Simulation summary

Formula  Symmetry  Case  Functional  Result  experiment
Mn$_{2}$SiO$_{5}$  C2/c, #15  -  DFT (r2SCAN)  maximum local magnetic moment 3.23 μ_B; magnetization 0.00 T; min(E$_{non}$-FM) − E$_{FM}$ -71 meV per magnetic atom  -
Ag$_{3}$GaAl$_{3}$  P6$_{3}$/m, #176  -  DFT (r2SCAN)  resistivity–mean free path product along the worst axis 15.1 ×10⁻¹⁶ Ω m²  -
IrSi64  P-43m  -  DFT (r2SCAN)  modulus of hydrostatic compression 97.9 GPa  -
Ti2FeIr2CuIn2  P-4m2  -  DFT (r2SCAN)  free-carrier plasma frequency 3.08 eV; rms Fermi velocity ⟨v_F²⟩^(1/2) 3.21 ×10⁵ m/s; product of electrical resistivity ρ and carrier mean free path λ 18.1 ×10⁻¹⁶ Ω m²; plasma frequency along the direction where it is lowest 3.01 eV; maximum plasma energy ħω_p 3.12 eV; resistivity scaling figure of merit ρλ for the best axis 17.6 ×10⁻¹⁶ Ω m²  -
Nb$_{2}$GaAl$_{3}$  R$\bar{3}$m, #166  -  HSE03  C44 92.19 GPa; ν$_{H}$ 0.244; polycrystalline longitudinal sound velocity 6.772 km/s; polycrystalline transverse sound velocity 3.943 km/s; Debye temperature Θ$_{D}$ from the average sound velocity 521.4 K  -
Sc$_{2}$CoAgGa$_{4}$  Amm2, #38  -  DFT (r2SCAN)  magnetization M 0.0 μB/atom  -
MgAl$_{4}$O$_{7}$  C2/c, #15  conduction electrons  HSE06+SOC  Seebeck coefficient at 300 K and a carrier concentration of 1e+18 cm⁻³ -378 μV K⁻¹; Seebeck coefficient at 300 K and a carrier concentration of 1e+19 cm⁻³ -190 μV K⁻¹; Seebeck coefficient at 300 K and a carrier concentration of 1e+20 cm⁻³ -57 μV K⁻¹  -
ε-dititanium nitride  P4$_{2}$/mnm, #136  -2% (110) biaxial strain  DFT (r2SCAN)  lowest q = 0 optical phonon frequency ν$_{opt}$ (minus sign if imaginary) 62.16 cm^-1  -
Zr5Sn3  P63/mcm  -  DFT (r2SCAN)  ΔE$_{f}$ -0.6 eV per atom  formation enthalpy -570 kJ/mol
TaNbIn  I4mm, #107  -  DFT (r2SCAN)  color coordinate L* 75; a* 1; color parameter b* -1; colour coordinate C* (CIELAB) 2  -
Na$_{4}$Pu$_{3}$MoN$_{8}$  Cm, #8  -  hybrid DFT (HSE06)  calculated band gap E$_{g}$ 0.3 eV  -
La$_{5}$Ga$_{4}$  C2/m, #12  -  DFT (r2SCAN)  number of 5d electrons per lanthanum atom in filled states 2.1; normalized first moment of the occupied La 5d projected density of states about E$_{F}$ -1.30 eV; number of 4f electrons per lanthanum atom in filled states 0.1; normalized first moment of the occupied La 4f projected density of states about E$_{F}$ -0.86 eV; number of 4s electrons per gallium atom in filled states 1.1; normalized first moment of the occupied Ga 4s projected density of states about E$_{F}$ -5.82 eV  -